Formula; Symmetry; Case; Functional; Remark; Atomic volume [Å3/atom]; experiment
FeSb; P63/mmc; -; PBEsol; not the ground state; 16.7; -
zinc-blende ZnS; -; biaxially strained by +1% in the (001) plane; PBE; -; 20.3; unstrained ZnS (F-43m): volume = 19.78 Å³/atom (diffraction)
Pb2GaNbO6; Amm2; no spin; r2SCAN; -; 12.9; -
CsSr3GeCl3; Pm-3m, #221; -; HSEsol; -; 32.0; -
Be4SiN4; Pmma, #51; -; PBE; -; 7.5; -
NaNCO; R3m; +1% biaxial strain in the (11-20) plane; PBEsol; -; 14.4; unstrained NaNCO (R3m): volume = 13.93 Å³/atom (diffraction)
Sc3PtO; Pm-3m, #221; without spin polarization; r2SCAN; -; 16.0; -
NiAgCu2; P4/mmm, #123; -; AM05; -; 12.3; -
L12 MgAg3; -; biaxially strained by -2.4% in the (001) plane; EAM (force field); -; 18.0; unstrained MgAg3 (Pm-3m): volume = 17.34 Å³/atom (diffraction)
Al3PAs2; I-4m2; -; LDA; -; 21.5; -
RbCuMgS2; I-4m2, #119; -; r2SCAN; -; 22.2; -
NiCr3O6; P1, #1; -; r²SCAN+U; -; 9.6; -